First-principles data

formula  space group  case  functional  remark  result  observed
ZrTi2O6  Cm  -  r2SCAN meta-GGA  -  static dielectric constant 34.4  -
CsAu(NH3)  C2/c  -  HSE06 hybrid DFT  -  calculated least direct gap 1.16 eV; calculated band gap with spin-orbit coupling 1.08 eV; calculated least direct gap with spin-orbit coupling 1.16 eV  -
Cu6Sn5  C2/c  -  AM05  -  isotropic shear modulus 44.2 GPa; isotropic Young's modulus 115 GPa; isotropic Poisson's ratio 0.299; elastic constant C11 161 GPa; elastic constant C12 64.0 GPa; elastic constant C13 60.5 GPa  shear modulus 32.68 GPa (293 K, from Young's modulus and Poisson's ratio measured in compression), Young's modulus 94.4 GPa (ultrasonic pulse-echo), Poisson's ratio 0.31 (ultrasonic pulse-echo)
ScTaPt2  Amm2  -  r2SCAN meta-GGA  -  field gradient Vzz (Sc) 4.00 ×10²¹ V/m²; field gradient's asymmetry (Sc) 0.41; quadrupole coupling size (Sc) 21.3 MHz; highest NQR line (Sc) 4.49 MHz  -
Li2SrSnTe2Se2  Fmm2  -  MACE-MPA-0 (machine-learned potential)  -  bulk modulus 26 GPa  -
a-SiN1.333  -  Ti_Si, site-averaged  HSE06 hybrid DFT  this method missed its lab check in oxides; a learned potential made the glass; only 3 of 6 sites gave a value  vertical level above valence band (charge +1 to 0) 0.97 eV; vertical level below conduction band (charge +1 to 0) 3.29 eV  -
Ba3V2S8  R-3m  holes  HSE06 + spin-orbit coupling  -  highest power factor over relaxation time (300 K) 13 ×10¹⁰ W/(m K² s); highest power factor over relaxation time (600 K) 34 ×10¹⁰ W/(m K² s); highest power factor over relaxation time (900 K) 49 ×10¹⁰ W/(m K² s)  -
Sr2Pt3ZnSi4  P-4m2  -  r2SCAN meta-GGA  -  interband ε2 (3 eV) 8.0; interband ε2 (5 eV) 7.3  -
ZnTiF6  R-3  V_F, growth conditions giving the lowest defect formation energy  r2SCAN with HSE06 band edges  -  formation energy with Fermi level at valence band top (charge +1) -4.09 eV; formation energy with Fermi level at valence band top (charge 0) 1.39 eV; formation energy with Fermi level at valence band top (charge -1) 7.71 eV  -
SrCa7Mn6Ti2O24  Amm2  -  r2SCAN+U  -  energy above hull 23 meV/atom; density 4.60 g/cm³  -
MgHgZn2S4  R3m  +1.2% biaxial strain in the (0001) plane  r2SCAN+D4  -  energy relative to the unstrained cell 2.274 meV/atom; mean in-plane stress, positive in tension 1.388 GPa  -
CdZn3Se4  P-43m  Li_Cd  r2SCAN with HSE06 band edges  further charges may be stable  zero phonon line (electron capture at charge 0) 1.94 eV; relaxation energy (electron capture at charge 0) 0.46 eV; mean phonon energy (electron capture at charge 0) 24 meV; lower bound on the Huang Rhys factor (electron capture at charge 0) 19.1; classical barrier to nonradiative capture (electron capture at charge 0) 1.20 eV; emission peak if radiative (electron capture at charge 0) 1.48 eV  -
InAlCl6  C2  ε_biax = +1% in the (001) plane  rVV10  -  energy relative to the unstrained cell 1.067 meV/atom; mean in-plane stress, positive in tension 0.682 GPa  -
Ge0.28125Si0.71875/Ge heterostructure grown on Si0.5Ge0.5(110)  -  -  HSE06 + spin-orbit coupling  -  electron barrier from the first layer into the second 0.225 eV; hole barrier from the first layer into the second -0.670 eV; calculated first layer's gap 0.993 eV; calculated second layer's gap 0.548 eV  -
PdCr2O6  Pnnm  -  r2SCAN+U  -  energy above hull 54 meV/atom; density 5.50 g/cm³  -
RbMnP3O9  R3  -  r2SCAN+U  -  energy above hull 0.0 meV/atom; density 2.74 g/cm³  -
Cr2GaC  P6_3/mmc  Y at infinite dilution  r2SCAN meta-GGA  it replaces Cr  heat of solution at saturation 1.39 eV; change of volume 13.0 Å³ per solute atom  -
K2MnCrCl6  I4/m  -  r2SCAN+U+rVV10  -  calculated least direct gap 1.56 eV  -
alpha-CoV2O6  C2/m  -  r2SCAN+U  -  highest mode slope -11.8 cm-1/GPa; highest mode Gruneisen parameter -0.40; bulk modulus 32 GPa  -
RhTiRuSe4  Cm  -  r2SCAN meta-GGA  -  net magnetic moment 0.05 μB/atom  -
Li2MgBr4  Cmmm  Br_i, growth conditions giving the lowest defect formation energy  r2SCAN with HSE06 band edges  -  formation energy with Fermi level in mid gap 3.56 eV  -
CrMo2Se2S4  R3m  -  r2SCAN+rVV10  -  bulk modulus 51 GPa  -
Ba2Cu(OH)6  P21/c  -  r2SCAN meta-GGA  -  formation energy -1.63 eV/atom  -
NbVO4  I4_1/a  -  r2SCAN+U  -  electron mass (in the ab plane) 1.3 m_e; electron mass (along c) 45 m_e  -